When CsCl-type GdRh is calculated with r²SCAN+rVV10, the longitudinal speed of sound is 3.84 km/s, the transverse speed of sound is 1.77 km/s and the Debye temperature is 218 K. In experiments on it, the Debye temperature is 198 K (CsCl type, polycrystal, calorimetric, heat pulse calorimetry).

We ran OFR2 on half-Heusler CoSbTi and found that its longitudinal speed of sound is 5.90 km/s, its transverse speed of sound is 3.29 km/s and its Debye temperature is 428 K. As measured, it has a longitudinal speed of sound of 5.699 km/s, a transverse speed of sound of 3.237 km/s and a Debye temperature of 416 K (polycrystal, from elastic constants, from speeds of sound).

When cubic Laves phase HfV2 is calculated with r²SCAN+D4, the longitudinal speed of sound is 4.20 km/s, the transverse speed of sound is 1.92 km/s and the Debye temperature is 251 K. In the lab, HfV2 (Fd-3m) shows a Debye temperature of 187 K (Laves phase, calorimetric).

When glassy Si0.5B0.21La0.17Sr0.12O1.69 is calculated with r²SCAN+rVV10 (remark: a learned potential made the glass), the longitudinal speed of sound is 4.78 km/s and the transverse speed of sound is 2.68 km/s.